Simulation summary

3R graphite (C), nanosheet, N = 2 layers
functional: rev-vdW-DF2
remark: doubtful
WF: 4.5 eV
experiment: C (graphene, P63/mmc): work function = 4.6 eV (monolayer)

Na₂UTe₂O₁₀ in C2/m
functional: r2SCAN meta-GGA
static k value: 10

KCrSe₂ in R3̄m, double counting: following, kelvin: 600
functional: PBEsol+DMFT at 600 K
magnetic-ion character at the poorer band edge in DMFT, set to 0 if gapless or if a wide band determines the gap: 52 %
mean long-time local moment on chromium in dynamical mean-field theory: 3.2 Bohr magnetons

Na₂RuONCl₅ in Pmn2₁
functional: r2SCAN meta-GGA
total magnetic moment per atom: 0.0 Bohr magnetons per atom